DFT results

crystal & symmetry & functional & remark & result & observed \\
\hline
LaErS3 & P21/m & DFT-HSE06 & 4f levels left out & calculated energy band gap 1.48 eV & LaErS3 (Pnma): band gap 1.6 eV (diffuse reflectance) \\
CoPdTe$_{4}$ & C2/m & r2SCAN+rVV10 & - & DOS(E$_{F}$) (with SOC) 0.30 per eV per atom & - \\
AgF$_{6}$NiRu & P$\bar{3}$1c & r2SCAN+U & - & √⟨u²⟩ per Cartesian component for Ag at 0 K 0.046 Å; √⟨u²⟩ per Cartesian component for Ni at 0 K 0.045 Å; √⟨u²⟩ per Cartesian component for Ru at 0 K 0.038 Å; √⟨u²⟩ per Cartesian component for F at 0 K 0.067 Å & - \\
Ba2BiZnO5 & Cmc21 & DFT-r2SCAN & - & first-neighbor distance r(Zn–O) 1.91 Å; first-neighbor distance r(Bi–O) 2.14 Å; first-neighbor distance r(Ba–O) 2.62 Å & - \\
CaO$_{12}$P$_{3}$TaTi & R3c & r2SCAN+U & - & CBM effective mass 13.00 mₑ & - \\
Mg4ZrAu5 & P4/mmm & DFT-r2SCAN & - & DOS at the Fermi level 0.33 per eV per atom & - \\
I-42d CdSiAs2(110) on I-42d AgAlS2(110) & - & r2SCAN+rVV10 & this method missed its lab check & ΔE$_{v}$ (CdSiAs$_{2}$ relative to AgAlS$_{2}$) 0.78 eV; ΔE$_{c}$ (CdSiAs$_{2}$ relative to AgAlS$_{2}$) -0.62 eV & - \\
In$_{3}$LaN$_{6}$Sc$_{2}$ & P3m1 & PET-OMat-S (machine-learned potential) & - & lowest Γ-point phonon frequency excluding acoustic modes (imaginary reported as negative) 50.74 cm-1; κ$_{l}$,avg (300 K) 3.384 W m⁻¹ K⁻¹; κ$_{L}$ perpendicular to c at 300 K 3.393 W m⁻¹ K⁻¹; lattice thermal conductivity κ$_{L}$ along c at 300 K 3.365 W m⁻¹ K⁻¹; average κ$_{L}$ at 300 K (isotopically pure) 3.385 W m⁻¹ K⁻¹ & - \\